Computed values

Task: estimate the r²SCAN+rVV10 result for Rb2PbRhCl8 (P-1).
Answer: formation energy -1.4 eV per atom

Task: estimate the DFT (r2SCAN) result for La$_2$Rh$_3$Si$_5$ (Ibam, no. 72).
Answer: field gradient Vzz (La) 3.40 ×10²¹ V/m², field gradient's asymmetry (La) 0.75, quadrupole coupling size (La) 17.0 MHz and highest NQR line (La) 3.42 MHz

Q: What does MS2 give for Au$_2$Y (I4/mmm, no. 139)?
A: The formation energy is -0.8 eV per atom.
In experiments on it, the formation enthalpy is -253.8 kJ/mol (high-temperature direct synthesis calorimetry).

Task: estimate the DFT (r2SCAN) result for Ga$_9$Ni$_{13}$ (C2/m, no. 12).
Answer: elastic constant (C46) 11.7 GPa

Task: estimate the r²SCAN+rVV10 result for Cl$_2$HPa (P6$_3$/mmc, no. 194).
Answer: absorption of a small sphere in water (400 to 700 nm) 5.1 μm²/μm³ and absorption of a small sphere in water (700 to 1350 nm) 16 μm²/μm³

Task: estimate the DFT (r2SCAN) result for IrNi$_5$ (Amm2, no. 38).
Answer: log moment slope with log volume 1.09 and hydrostatic bulk modulus 231 GPa

Task: estimate the r²SCAN+SOC result for hole transport in laurionite-type barium hydroxide iodide.
Answer: highest power factor over relaxation time (300 K) 9.1 ×10¹⁰ W/(m K² s), highest power factor over relaxation time (600 K) 22 ×10¹⁰ W/(m K² s) and highest power factor over relaxation time (900 K) 29 ×10¹⁰ W/(m K² s)

Task: estimate the DFT (r2SCAN) result for Lu$_3$MgO (Pm$\bar{3}$m, no. 221) ((111) biaxial strain, ε = +1%) (remark: without LO-TO splitting).
Answer: highest zone-center phonon frequency 354 cm⁻¹

Q: What does r²SCAN+U and HSE06 give for Co$_3$Fe$_4$O$_{24}$P$_6$ (P$\bar{1}$, no. 2)?
A: The highest polar longitudinal frequency is 1246 cm-1.

Task: estimate the r²SCAN+rVV10 result for C$_{12}$H$_{21}$CuN$_2$Si (P$\bar{1}$, no. 2).
Answer: mean electron effective mass 3.30 electron masses

Task: estimate the r²SCAN+rVV10 result for Ba$_3$In$_2$P$_4$ (Pnnm, no. 58).
Answer: shear modulus 26.5 GPa, Young's modulus 66.2 GPa, Poisson ratio 0.25, density 4.68 g/cm³, hydrostatic bulk modulus 40.9 GPa and universal anisotropy index 0.94

Q: What does r²SCAN with HSE06 band edges give for H$_{i}$ in GeO$_5$Pb$_3$ (P2$_1$, no. 4) (at the defect's most favorable μ limit)?
A: The formation energy with Fermi level at valence band top (charge +1) is -1.17 eV, the formation energy with Fermi level at valence band top (charge 0) is 2.04 eV and the formation energy with Fermi level at valence band top (charge -1) is 4.08 eV.

Q: What does r²SCAN+SOC give for KPb2InCl6 (R3)?
A: The valence spin splitting is 0.00 meV, the conduction spin splitting is 390 meV and the conduction spin splitting coefficient α is 1.5 eV Å.

Task: estimate the PET-OMAD-S (machine-learned potential) result for CInZr$_6$ (R$\bar{3}$, no. 148) (remark: without LO-TO splitting).
Answer: highest zone-center phonon frequency 591 cm⁻¹

Q: What does r²SCAN+rVV10 give for AgHfMg$_4$ (P4/mmm, no. 123) (remark: doubtful: it relaxed to a cell whose proportions differ from the given one's by over 8%)?
A: The formation energy is 0.0 eV per atom.

Q: What does Boltzmann equation in r²SCAN, with Sn's mass set to 195.1 give for O$_4$PtSn (P2/m, no. 10) (temperature: 300, mass of: Sn, mass: 195.1)?
A: The share of the lattice thermal conductivity that is tunnelling between modes at 300 K by the Boltzmann equation in r2SCAN, with one element's mass changed is 0.70 %, the share of the heat-carrying phonons' scattering that is by four-phonon collisions at 300 K by the Boltzmann equation in r2SCAN, with one element's mass changed is 14.7 %, the free path beyond which half of the heat is carried at 300 K by the Boltzmann equation in r2SCAN, with one element's mass changed is 68.3 nm, the lattice thermal conductivity along a at 300 K by the Boltzmann equation in r2SCAN, with one element's mass changed is 19.80 W/(m K), the lattice thermal conductivity along b at 300 K by the Boltzmann equation in r2SCAN, with one element's mass changed is 37.14 W/(m K) and the lattice thermal conductivity along c at 300 K by the Boltzmann equation in r2SCAN, with one element's mass changed is 21.91 W/(m K).